## Nd2Zr2O7 (space group Fd-3m)
DFT-PBE results
lattice constant a: 10.764 Å
observed: a = 10.661 Å (pyrochlore)

## Zn3SSe2 (space group Cm), Te_{Se} (site 1 of 4), substitution level 1/12
DFT-r2SCAN results
lattice constant a: 14.68 Å
lattice constant b: 3.952 Å
lattice constant c: 9.436 Å
mean distance from the doped site to its 4 nearest neighbours: 2.579 Å
change in volume per atom: 1.390 %

## Cd2Al2SiGeO8F2 (space group C2), uniaxially strained by -1.6% along [010]
DFT-HSE06 results
lattice constant a: 6.479 Å
lattice constant b: 8.461 Å
lattice constant c: 7.081 Å
density: 5.181 g/cm³
mean distance to the nearest neighbour: 1.804 Å
shortest distance from Al to its first shell of neighbours: 1.839 Å

## CuAl2O4 spinel
optB88-vdW results
lattice constant a: 8.139 Å
observed: a = 8.082 Å (powder X-ray diffraction)

## Ba2ThS6 (space group P42/nmc)
DFT-HSE06 results
lattice constant a: 5.508 Å
lattice constant c: 16.14 Å
density: 4.742 g/cm³
mean distance to the nearest neighbour: 2.582 Å
shortest distance between two atoms: 2.080 Å
observed: a = 5.481, c = 15.986 Å (100 K, diffraction)

## Au3CuAg2 (space group C2/m)
DFT-r2SCAN results
lattice constant a: 9.108 Å
lattice constant b: 3.963 Å
lattice constant c: 5.768 Å
density: 14.62 g/cm³
mean distance to the nearest neighbour: 2.815 Å
β of the conventional cell: 108.2 °

## ilmenite-type LiNbO3 (space group R-3), Pb substituting for Nb, 1 in 8
DFT-r2SCAN results
lattice constant a: 5.250 Å
lattice constant c: 14.25 Å
mean distance from the doped site to its 6 nearest neighbours: 2.173 Å
change in volume per atom: 1.752 %

## CAuClSe (space group Cmcm), -0.5% biaxial strain in the (010) plane
HSE06+D3 results
lattice constant a: 4.131 Å
lattice constant b: 17.19 Å
lattice constant c: 6.598 Å
density: 4.585 g/cm³
mean distance to the nearest neighbour: 1.856 Å
shortest distance from Au to its first shell of neighbours: 1.883 Å

## BaFeF4 (space group Cmc21)
RPBE results
lattice constant a: 4.374 Å
lattice constant b: 15.522 Å
lattice constant c: 5.979 Å
observed: a = 4.24, b = 14.873, c = 5.834 Å (diffraction, on the paper's own axes)

## Co3Pt5 (space group Cmmm), spin-paired calculation
DFT-r2SCAN results
lattice constant a: 7.656 Å
lattice constant b: 7.438 Å
lattice constant c: 3.785 Å
density: 17.75 g/cm³
mean distance to the nearest neighbour: 2.606 Å

## NbVFe (space group Imma), -1.2% biaxial strain in the (010) plane
DFT-r2SCAN results
lattice constant a: 4.838 Å
lattice constant b: 5.109 Å
lattice constant c: 6.573 Å
density: 8.165 g/cm³
mean distance to the nearest neighbour: 2.524 Å
shortest distance from Nb to its first shell of neighbours: 2.756 Å

## B-type Sm2O3
PBE0 results
lattice constant a: 14.257 Å
lattice constant b: 3.605 Å
lattice constant c: 8.850 Å
cell angle β: 100.10 degrees
observed: a = 14.16, b = 3.621, c = 8.84 Å (powder X-ray diffraction, on the paper's own axes)

## CdP4 (space group P21/c)
HSE06+D3 results
lattice constant a: 5.198 Å
lattice constant b: 5.079 Å
lattice constant c: 7.542 Å
cell angle β: 99.18 degrees
observed: a = 5.27, b = 5.19, c = 7.66 Å (X-ray diffraction, on the paper's own axes)

## LiLa2RuO6 (space group P21/c)
DFT-r2SCAN results
lattice constant a: 5.546 Å
lattice constant b: 5.646 Å
lattice constant c: 9.593 Å
density: 6.522 g/cm³
mean distance to the nearest neighbour: 2.056 Å
β of the conventional cell: 125.2 °
observed: a = 5.553, b = 5.601 Å (295 K, powder X-ray diffraction, on the paper's own axes)

## LaRhSn (space group P31m), Bi substituting for Sn, 1 in 9
DFT-r2SCAN results
lattice constant a: 7.557 Å
lattice constant c: 4.221 Å
mean distance from the doped site to its 12 nearest neighbours: 3.230 Å
change in volume per atom: 0.656 %

## Ti3MoAl2 (space group Cmmm)
DFT-r2SCAN results
lattice constant a: 4.528 Å
lattice constant b: 13.58 Å
lattice constant c: 6.239 Å
density: 5.082 g/cm³
mean distance to the nearest neighbour: 2.711 Å
shortest distance from Mo to its first shell of neighbours: 2.688 Å

## spinel ZnCr2Se4
RPBE results
lattice constant a: 10.717 Å
observed: a = 10.443 Å (cubic)

## zinc-blende CuCl (space group F-43m)
r²SCAN0 results
lattice constant a: 5.402 Å
observed: a = 5.406 Å (γ, cubic, 298 K)

## ZnHg4Se2Te3 (space group I-4m2), -1% biaxial strain in the (001) plane
DFT-r2SCAN results
lattice constant a: 4.432 Å
lattice constant c: 32.11 Å
density: 7.417 g/cm³
mean distance to the nearest neighbour: 2.698 Å
shortest distance from Se to its first shell of neighbours: 2.697 Å
longest distance from Se to its first shell of neighbours: 2.699 Å

## Sn6TeSe (space group Pmm2), +0.8% biaxial strain in the (010) plane
DFT-PBEsol results
lattice constant a: 4.358 Å
lattice constant b: 6.006 Å
lattice constant c: 17.14 Å
density: 6.801 g/cm³
mean distance to the nearest neighbour: 2.990 Å
shortest distance from Sn to its first shell of neighbours: 2.938 Å

## MgTa2O6 (space group P42/mnm)
DFT-HSE06 results
lattice constant a: 4.723 Å
lattice constant c: 9.185 Å
density: 7.816 g/cm³
mean distance to the nearest neighbour: 1.987 Å
shortest distance from Ta to its first shell of neighbours: 1.969 Å
longest distance from Ta to its first shell of neighbours: 1.990 Å
observed: a = 4.71, c = 9.2 Å (tetragonal, FeTa2O6 type)

## hexagonal GeSb4Te7, Ir_{Ge}, substitution level 1/4
r²SCAN+rVV10 results
lattice constant a: 4.258 Å
lattice constant c: 24.05 Å
mean distance from the doped site to its 6 nearest neighbours: 2.722 Å
change in volume per atom: -0.781 %

## YSc2N3 (space group Pmmn), C_{N} (next to 4 Sc and 2 Y), x_C = 2.78%
DFT-r2SCAN results
lattice constant a: 3.268 Å
lattice constant b: 4.665 Å
lattice constant c: 9.862 Å
mean distance from the doped site to its 6 nearest neighbours: 2.339 Å
change in volume per atom: 0.335 %

## HP-clinoenstatite MgSiO3, (100) plane strained biaxially by -1%
DFT-r2SCAN results
lattice constant a: 9.395 Å
lattice constant b: 8.711 Å
lattice constant c: 4.937 Å
density: 3.370 g/cm³
mean distance to the nearest neighbour: 1.695 Å
shortest distance from Mg to its first shell of neighbours: 1.994 Å
observed: unstrained MgSiO3 (enstatite, Pbca): density 3.2 g/cm³ (298 K)

## Co4PtNiAl2 (space group C2/m), Ge_{Al}, substitution level 1/8
DFT-PBEsol results
lattice constant a: 8.067 Å
lattice constant b: 3.601 Å
lattice constant c: 7.150 Å
mean distance from the doped site to its 12 nearest neighbours: 2.547 Å
change in volume per atom: -0.078 %

## Ta6TiC7 (space group R-3m), Mo substituting for Ta (site 3 of 3), 5.56% Mo
DFT-r2SCAN results
lattice constant a: 3.142 Å
lattice constant c: 53.78 Å
mean distance from the doped site to its 6 nearest neighbours: 2.243 Å
change in volume per atom: -0.276 %

## SnS (space group P21/m), -2% biaxial strain in the (001) plane
r²SCAN+rVV10 results
lattice constant a: 4.168 Å
lattice constant b: 3.935 Å
lattice constant c: 6.057 Å
density: 5.305 g/cm³
mean distance to the nearest neighbour: 2.617 Å
shortest distance from Sn to its first shell of neighbours: 2.617 Å
observed: unstrained SnS (orthorhombic, Pnma): density 5.22 g/cm³ (298 K)

## Zr5Al3N (space group P63/mcm), P_{N}, substitution level 1/4
DFT-r2SCAN results
lattice constant a: 8.230 Å
lattice constant c: 5.794 Å
mean distance from the doped site to its 6 nearest neighbours: 2.542 Å
change in volume per atom: 2.765 %

## Sc4TeS2 (space group Cmcm), +1.5% biaxial strain in the (010) plane
DFT-r2SCAN results
lattice constant a: 3.808 Å
lattice constant b: 12.02 Å
lattice constant c: 12.68 Å
density: 4.255 g/cm³
mean distance to the nearest neighbour: 2.578 Å
shortest distance from Sc to its first shell of neighbours: 2.499 Å

## NbZnPt2 (space group P4/mmm)
DFT-r2SCAN results
lattice constant a: 2.801 Å
lattice constant c: 3.949 Å
density: 14.70 g/cm³
mean distance to the nearest neighbour: 2.796 Å
mean distance from Nb to its 12 nearest neighbours: 2.798 Å
mean distance from Zn to its 12 nearest neighbours: 2.798 Å

## inverse Heusler Mn2CoAl, Hf_{Al}, substitution level 1/8
DFT-PBEsol results
remark: doubtful
lattice constant a: 5.685 Å
mean distance from the doped site to its 8 nearest neighbours: 2.506 Å
change in volume per atom: 2.110 %

## In2GaAl3P6 (space group Pm)
DFT-r2SCAN results
lattice constant a: 6.879 Å
lattice constant b: 3.966 Å
lattice constant c: 9.722 Å